1. trirutile ferrous tantalate: r2SCAN+U average linear thermal expansion coefficient at 300 K 5.0 ppm/°C, average linear CTE (300–1000 K) 6.1 ppm/°C, αL (full QHA, 300 K) 5.2 ppm/°C, thermodynamic Gruneisen parameter (300 K) 1.12, (∂P/∂T)_V at 300 K 3.0 MPa/K, zero-point volume expansion 0.53 % of volume
2. wolframite-type magnesium wolframate: r2SCAN average linear thermal expansion coefficient at 300 K 7.5 ppm/°C, average linear CTE (300–1000 K) 9.0 ppm/°C, αL (full QHA, 300 K) 7.7 ppm/°C, thermodynamic Gruneisen parameter (300 K) 1.19, (∂P/∂T)_V at 300 K 3.2 MPa/K, zero-point volume expansion 0.78 % of volume [observed: linear thermal expansion coefficient = 8.26 10⁻⁶/K (along b, 303 to 873 K, high-temperature powder XRD)]